DFT results

[HSE06] Ga0.933Ru0.067Sb [F-43m], random alloy: computed band-gap energy = 0.59 eV
[GW (G0W0 from r2SCAN)] Ca2Ag3RuO6 [C2/m]: computed band-gap energy = 1.62 eV
[HSE06] magnesium vanadium sulfide MgV2S6 [C2/m, #12], (001)-plane biaxial strain: -3%: computed band-gap energy = 1.43 eV
[PBE0] H3LiO6Se2 [Pc, #7]: computed band-gap energy = 6.77 eV [measured: optical gap 4.9 eV (single crystal, 298 K, approximate value, optical absorption edge)]
[HSE06] Cs-Mg-Bi compound CsMgBi [P4/nmm, #129]: computed band-gap energy = 1.02 eV
[r2SCAN] Zr3Ni4Bi4 [P-43m]: computed band-gap energy = 0.68 eV
[HSE06] GeLu2MgO6 [R3, #146], using the MgIn2GeO6 cell parameters: computed band-gap energy = 6.08 eV
[HSE06] calcium tin sulfide Ca2SnS4 [Cmmm, #65]: computed band-gap energy = 2.06 eV [measured: Ca2SnS4 (orthorhombic): band gap 2.32 eV]
[TM] NbWMo2Rh2 [Imm2]: computed band-gap energy = 0.00 eV
[HSE06] N-Nb2O5 [C2/m, #12]: computed band-gap energy = 3.19 eV [measured: Nb2O5 (Pbam): band gap 3.35 eV (powder, diffuse reflectance)]
[r2SCAN+rVV10] Ag2CsPSe4 [I222, #23]: computed band-gap energy = 1.00 eV
[r2SCAN] KO8SbV2 [Pnma, #62]: computed band-gap energy = 3.42 eV